| composition | cell volume [Å³], measured |
|---|---|
| CsSi (P-43n, 64 atoms per cell, 293 K, diffraction) | 2470 |
| Cr (α (bcc), Im-3m, 2 atoms per cell) | 24 |
| K3InI6O18 (P-1, 28 atoms per cell, 293 K, diffraction) | 469 |
| PdGe (Pnma, Z = 4) | 126 |
| NaLiSO4 (P31c, Z = 6, 296 K, diffraction) | 497 |
| RbMnCl3 (hexagonal, P63/mmc, 30 atoms per cell, single crystal, X-ray diffraction) | 792 |
| LaCo5 (P6/mmm, Z = 1, 293 K, time-of-flight neutron powder diffraction) | 90 |
| Sr3ZnRhO6 (R-3c, hexagonal axes, 66 atoms per cell, diffraction) | 890 |
| TmCr(BO3)2 (dolomite-type, R-3, hexagonal axes, 30 atoms per cell, 300 K, hexagonal setting, powder XRD) | 303 |
| BaCuSF (P4/nmm, Z = 2) | 154 |
| H5C5SN3O (P21/c, Z = 4, 298 K, diffraction) | 699 |
| H10C2N2O5 (P21212, Z = 2, diffraction) | 314 |
| CoO (Fm-3m, Z = 4, diffraction) | 77 |
| HfMo2 (MgNi2 type (C36), P63/mmc, Z = 8) | 430 |
| SrZrO3 (Pnma, Z = 4, powder X-ray diffraction) | 277 |
| Sr2B5H3O11 (C2, Z = 2, 296 K, diffraction) | 414 |
| NdPd3S4 (Pm-3n, 16 atoms per cell, powder) | 299 |
| Ti2N (α, tetragonal, I41/amd, 12 atoms per cell) | 151 |
| LuTi2Ga4 (YbMo2Al4 type, I4/mmm, 14 atoms per cell) | 243 |
| BaEr2Se4 (Pnma, Z = 4, 100 K, diffraction) | 782 |
| C6H14N2OP (P-1, 48 atoms per cell, diffraction) | 439 |
| V3Co (A15, Pm-3n, 8 atoms per cell) | 102 |
| Ce2In8Co (P4/mmm, 11 atoms per cell, diffraction) | 264 |
| Pd (fcc, Fm-3m, 4 atoms per cell, 293 K) | 59 |
| PrPt2 (MgCu2 type, Fd-3m, Z = 8) | 458 |
| La2Al2I (P63/mmc, Z = 2, diffraction) | 291 |
| PdF2 (rutile, P42/mnm, Z = 2, X-ray diffraction) | 83 |
| Mg2SiO4 (Pnma, 28 atoms per cell, 295 K, diffraction) | 290 |
| C4H7O2 (P1, Z = 2, 296 K, diffraction) | 222 |
| MoTe2 (orthorhombic Td, Pmn21, Z = 4) | 306 |
| KSi18C14O40 (P-6m2, Z = 1, 273 K, diffraction) | 1140 |
| LiH (NaCl type, Fm-3m, 8 atoms per cell, 298 K) | 68 |